Simulation summary

- Sc$_2$NiPt$_2$Cu [#72]: DFT (r2SCAN) density of states at the Fermi level with spin-orbit coupling 0.45 per eV per atom, cohesion energy calculated with SO coupling 5.27 eV per atom
- 2H-copper aluminum oxide [#194]: r²SCAN+D3(BJ)-ATM min. optical phonon freq. at Γ (imag. as negative) 76.25 cm⁻¹, ⟨ε$_∞$⟩ 5.270, n$_{avg}$ (long-wavelength limit, mean over directions) 2.296, Δn (n$_e$ − n$_o$) -0.365 [expt.: CuAlO2 (R-3m): electronic permittivity 5.1 (single crystal, in the basal plane, fit to refractive-index dispersion from interference fringes)]
- LiWO$_3$ [#12]: r²SCAN+U effective electron mass in the b direction 3.9 m_e, electron m* at 6° relative to the a axis 4.0 m_e, effective electron mass at 6° to the ab-plane normal 27 m_e
- Ba$_3$U$_2$P$_2$O$_5$ [#139]: hybrid DFT (HSE06) theoretical band-gap energy 1.5 eV
- Nb3Co8Ag [P3m1], at 12 GPa: DFT-PBEsol density of states N(E) averaged over approximately E$_F$ ± 0.4 eV 1.213 states/eV per atom, spin polarisation in the vicinity of the Fermi level -5.65 %, maximum spin magnetic moment on a single atom 0.475 μ_B
- NaSr2AgCl6 [R3]: PET-OMAD-S (machine-learned potential) formation enthalpy -1.9 eV per atom
- Ga12Al6O2N13As3 [P3], far pair: DFT-PBEsol density of states N(E) averaged over approximately E$_F$ ± 0.4 eV 0.116 states/eV per atom
- Mn$_5$Al [#65]: DFT (r2SCAN) modulus of rigidity (G) 64.1 GPa, tensile modulus 149 GPa, Poisson ratio (ν) 0.16, D$_{calc}$ 6.05 g/cc, incompressibility K 74.1 GPa, Ranganathan–Ostoja-Starzewski anisotropy index 1.9
- BiSb3Te6 [R-3m], (0001) surface: r²SCAN+rVV10 E$_{vac}$ − E$_{VBM}$ 5.3 eV
- BaCu$_2$TiO$_3$Se [#1]: r²SCAN+D3(BJ)-ATM min. optical phonon freq. at Γ (imag. as negative) 83.87 cm⁻¹, ⟨ε$_∞$⟩ 5.813, n$_{avg}$ (long-wavelength limit, mean over directions) 2.411
- Bi$_6$WO$_{12}$ [#148]: DFT (r2SCAN) elastic stiffness constant C$_{15}$ -6.2 GPa
- LaCuNb$_2$O$_7$Cl [#123]: DFT (r2SCAN) total magnetic moment per atom 0.1 μ_B/atom
- Ca2GeSiN4 [I-4]: DFT (r2SCAN) (remark: has imaginary modes) most imaginary phonon frequency -41 cm⁻¹, highest phonon frequency ω$_{max}$ 936 cm⁻¹, highest zone-centre LO frequency 936 cm⁻¹
- ScNi$_4$Si [#65]: DFT (r2SCAN) imaginary part of the interband dielectric function at 0.5 eV 98, imaginary part of the interband dielectric function at 0.75 eV 59, imaginary part of the interband dielectric function at 1 eV 38, imaginary part of the interband dielectric function at 1.25 eV 32, imaginary part of the interband dielectric function at 1.5 eV 23, imaginary part of the interband dielectric function at 2 eV 16
- ordered Ba$_{0.5}$Sr$_{0.5}$FeO$_3$ [#123]: hybrid DFT (HSE06) maximum magnitude of the atomic-sphere moment μ(Fe) 3.55 μ_B
- NiSbAsO6 [P-31c], 121Sb Mössbauer spectrum: DFT (r2SCAN) chemical isomer shift of antimony with respect to InSb 7.91 mm/s, eQV_zz(Sb) -3.21 mm/s, principal EFG component V$_{zz}$ at the Sb site 7.32 ×10²¹ V/m², electric field gradient asymmetry η at the antimony nucleus 0.00
- Y$_3$Zn$_2$In$_4$ [#12]: DFT (r2SCAN) nearest-neighbour Zn–In distance 2.65 Å, nearest-neighbour Y–Zn distance 3.19 Å, nearest-neighbour Y–In distance 3.22 Å
- Ca$_2$Zr$_2$BiSb [#99], Sb-121 Moessbauer spectrometry: r²SCAN+rVV10 chemical isomer shift of antimony with respect to InSb 1.97 mm/s, eQV_zz(Sb) -0.27 mm/s, principal EFG component V$_{zz}$ at the Sb site 0.62 ×10²¹ V/m², electric field gradient asymmetry η at the antimony nucleus 0.00
- MgHg4Se2Te3 [I-4m2]: DFT-PBEsol polycrystalline shear wave velocity 1.349 km/s, Debye temperature from elastic constants 142.4 K
- LuScTe$_2$BrCl [#25]: HISS theoretical band-gap energy 1.6 eV
- Sc$_2$Ga$_2$Te [#166]: DFT (r2SCAN) dimensionless electron–phonon coupling (EPC) strength λ 0.11, partial λ of the lowest three phonon branches relative to λ$_{tot}$ 19 %, superconducting critical temperature T$_c$ 0.00 K, anisotropic T$_c$ 0.00 K, γ (with electron-phonon mass enhancement) 2.1 mJ/(K² mol of formula units), electronic density of states N(E$_F$) for both spin directions 0.16 per eV per atom
- C$_6$H$_6$CdN$_4$O$_4$ [#2], hole transport: HSE06+SOC (remark: The holes are so heavy that they may hop rather than move in bands, which the calculation assumes) Seebeck coefficient S at T = 900 K and doping concentration 1e+18 cm⁻³ 756 μV K⁻¹, Seebeck coefficient S at T = 900 K and doping concentration 1e+19 cm⁻³ 558 μV K⁻¹, Seebeck coefficient S at T = 900 K and doping concentration 1e+20 cm⁻³ 359 μV K⁻¹, Seebeck coefficient S at T = 900 K and doping concentration 1e+21 cm⁻³ 158 μV K⁻¹
- Y$_5$GeS$_5$ [#12]: DFT (r2SCAN) partial DOS of Y 4d states at E$_F$ per eV and Y atom 0.34, partial DOS of Ge 4s states at E$_F$ per eV and Ge atom 0.001, partial DOS of Ge 4p states at E$_F$ per eV and Ge atom 0.088, partial DOS of S 3p states at E$_F$ per eV and S atom 0.033
- ordered In$_{0.5}$Sc$_{0.5}$BN$_2$ [#121], lattice parameters set to InGaB$_2$N$_4$ values: hybrid DFT (HSE06) theoretical band-gap energy 3.2 eV
- ordered Hf$_{0.8}$Zr$_{0.2}$S$_2$ [#12]: rev-vdW-DF2 cell volume per atom 22 Å^3/atom
- Sr$_8$Sb$_4$OF$_2$ [#139], electrons as charge carriers: r²SCAN+SOC Seebeck coefficient S at T = 600 K and doping concentration 1e+18 cm⁻³ -505 μV K⁻¹, Seebeck coefficient S at T = 600 K and doping concentration 1e+19 cm⁻³ -313 μV K⁻¹, Seebeck coefficient S at T = 600 K and doping concentration 1e+20 cm⁻³ -149 μV K⁻¹, Seebeck coefficient S at T = 600 K and doping concentration 1e+21 cm⁻³ -42 μV K⁻¹
- Sc2GeSe [R-3m]: DFT (r2SCAN) density of states N(E) averaged over approximately E$_F$ ± 0.2 eV 0.159 states/eV per atom, mean carrier speed at the Fermi energy 5.575 10⁵ m/s
- CuTiSbS$_4$ [#62]: PET-MAD, harmonic, on a structure that the potential relaxed and DFT didn't lowest Γ-point optical phonon frequency from a machine-learned potential (negative if imaginary) 37 cm⁻¹, ML-potential frequency of the top Gamma-point phonon excluding the LO shift 371 cm⁻¹, minimum phonon frequency over cell-doubling q-points with a machine-learned interatomic potential (negative values denote imaginary frequencies) 27 cm⁻¹, upper limit of the phonon spectrum predicted by an ML potential 371 cm⁻¹
- C15 CaPt$_2$, (331)-oriented surface: DFT (r2SCAN) WF 3.4 eV
- L12 TiNi$_3$ [#221]: DFT (r2SCAN) cell volume per atom 11 Å^3/atom [expt.: TiNi3 (P63/mmc): volume 11.67 Å³/atom (diffraction)]
- B$_2$SeS$_2$ [#109], (100)-oriented surface, terminated by B (out of BS) over S (out of BS) and B$_2$Se$_2$S$_2$: DFT (r2SCAN) outward relaxation of surface B atoms relative to the slab center -0.35 Å
- La$_4$Co$_2$Ag [#63]: DFT (r2SCAN) perceptual lightness L* 80, CIE a* 1, b* value 4, colour coordinate C* (CIELAB) 4